Calculated properties

Within HSE06 + SOC, mobile electrons in B1 RbBr is found to have a highest power factor over relaxation time (300 K) of 2.5 ×10¹⁰ W/(m K² s), a highest power factor over relaxation time (600 K) of 7.0 ×10¹⁰ W/(m K² s) and a highest power factor over relaxation time (900 K) of 13 ×10¹⁰ W/(m K² s).
monoclinic RbMoF4 (P2_1/c) was studied in r²SCAN+U, where its electron density of states mass equals 2.7 m_e, its effective density of conduction states at 300 K equals 1.1e+20 per cm³, its distance to the next conduction band of its spin equals 0.62 eV, its hole mass equals 34 m_e, its hole density of states mass equals 18 m_e and its effective density of valence states at 300 K equals 2e+21 per cm³.
Within PET-MAD-S 1.6 (machine-learned potential), Cs3KAu2AsP (Pm) is found to have an energy of formation of -0.6 eV per atom.
Within r2SCAN meta-GGA, orthorhombic ordered Hf0.5Ti0.5Mo7 (Cmmm) is found to have a field gradient Vzz (Ti) of 0.38 ×10²¹ V/m², a field gradient's asymmetry (Ti) of 0.20, a quadrupole coupling size (Ti) of 2.27 MHz and a highest NQR line (Ti) of 0.484 MHz.
hexagonal close-packed Zn was studied in BEEF-vdW, where its elastic constant C11 equals 158 GPa and its elastic constant C12 equals 38.0 GPa. Measurements on Zn (P63/mmc) find a C11 of 163.7 GPa (single crystal, 300 K) and a C12 of 36.4 GPa (single crystal, 300 K).
monoclinic Pd2Ag5 (C2/c) was studied in r2SCAN meta-GGA, where its volume equals 17 Å³ per atom.
Within r2SCAN meta-GGA, a self-trapped hole (STH) in tetragonal FeGa3 (P4_2/mnm) (remark: no self-trapped carrier was found) is found to have a trapping energy of 0.00 eV.
Within r2SCAN meta-GGA, cubic Th2Np2N7 (Fd-3m) is found to have a nearest neighbours (Np–N) of 2.13 Å and a nearest neighbours (Th–N) of 2.35 Å.
cubic Sc6In2N (Fm-3m) (+3% biaxial strain in the (111) plane) was studied in HSE06 hybrid DFT, where its density of states within about 0.2 eV of the Fermi level equals 0.793 states/eV per atom.
Within HSE06 + SOC, mobile holes (h⁺) in monoclinic BiInS2 (C2/c) is found to have a Seebeck coefficient at 300 K (doping 1e+20 per cm³) of -1 μV/K.
Within GGA-PBEsol, tetragonal Fe2ZnAl (I4/mmm) (no spin) is found to have a volume of 12 Å³ per atom.
Within HSE06 hybrid DFT, monoclinic Cu2GeS3 (-1% biaxial strain in the (100) plane) is found to have a lattice constant a of 6.481 Å, a lattice constant b of 11.21 Å, a lattice constant c of 6.371 Å, a density of 4.472 g/cm³, a mean distance to the nearest neighbour of 2.235 Å and a shortest distance from Ge to its first shell of neighbours of 2.181 Å. Measurements on Cu2GeS3 (Cc) find a = 5.3 Å (on the paper's own axes). Measurements on unstrained Cu2GeS3 (Cc) find a density of 4.36 g/cm³.
orthorhombic Au2In2Sn (Cmcm) was studied in r2SCAN meta-GGA, where its electrons per atom (filled shells, Sn 5s) equals 1.6, its band centre from the Fermi level (filled shells, Sn 5s) equals -6.90 eV, its electrons per atom (filled shells, Sn 5p) equals 2.5 and its band centre from the Fermi level (filled shells, Sn 5p) equals -3.23 eV.
Within r²SCAN + SOC, mobile holes (h⁺) in rhombohedral CsGa7 (R-3m) (remark: The undoped crystal's own electrons and holes change the coefficient by 10 μV/K or more up to 10²⁰ per cm³ at 300 K, up to 10²⁰ at 600 K and up to 10²⁰ at 900 K, and the second set's often at heavier doping and lower temperature too. Those values, of which some even have their sign reversed, hang on the overlap, and on giving electrons and holes the same relaxation time. r2SCAN can close a real gap. HSE06 gives these bands no gap) is found to have a Seebeck coefficient at 900 K (doping 1e+18 per cm³) of -49 μV/K, a Seebeck coefficient at 900 K (doping 1e+19 per cm³) of -49 μV/K, a Seebeck coefficient at 900 K (doping 1e+20 per cm³) of -49 μV/K and a Seebeck coefficient at 900 K (doping 1e+21 per cm³) of 1 μV/K.
Within r²SCAN with HSE06 band edges, a Hf3Si2 contact on Si(111) (remark: this method failed its lab check) is found to have an electron barrier of 0.41 eV and a hole barrier of 0.71 eV.
trigonal K3LiZn2F8 (P-3m1) was studied in r2SCAN meta-GGA, where its volume equals 15 Å³ per atom.